Computed values

K2O [Pnma]
functional: DFT (PBEsol)
calculated E_g (direct): 2.292 eV

CsKZn2P2 [P-3m1]
functional: HSE06 hybrid DFT
calculated E_g (direct): 1.504 eV

trirutile Li2GeF6(100) slab, 9.2 Å film
functional: HISS
calculated E_g (direct): 6.846 eV

InAl5P2Sb4 [Cm]
functional: r2SCAN meta-GGA
calculated E_g (direct): 0.719 eV

PdS2Cl6 [P-1], at 1 GPa
functional: HSE12
calculated E_g (direct): 3.467 eV

Cd4MgZnSe5Te [Cm]
functional: AM05
calculated E_g (direct): 0.665 eV

BeAg2GeSe4 [I-4]
functional: HISS+SOC
calculated E_g (direct): 2.219 eV
hole conductivity effective mass (directional harmonic mean): 0.364 m_e

C2BrNO [P-1], on the lattice of C2ClNO
functional: GW (G0W0@r2SCAN)
calculated E_g (direct): 5.799 eV

Zn5STe4 [R3m]
functional: HSE06 hybrid DFT
calculated E_g (direct): 1.443 eV

BaAl2O4 [P6322], +0.75% uniaxial strain along [1-100]
functional: B3LYP+SOC
calculated E_g (direct): 6.000 eV
elastic strain energy: 0.308 meV per atom
axial stress under uniaxial loading (tensile positive): 0.861 GPa
observed: BaAl2O4 (P63): optical gap 6.5 eV (roughly, at 10 K, by ultraviolet excitation spectroscopy, on a powder)

HfZr3O8 [P2/m]
functional: DD-PBE0
calculated E_g (direct): 5.743 eV

Cd5HgSTe5 [Pmm2]
functional: DFT (PBEsol)
calculated E_g (direct): 0.311 eV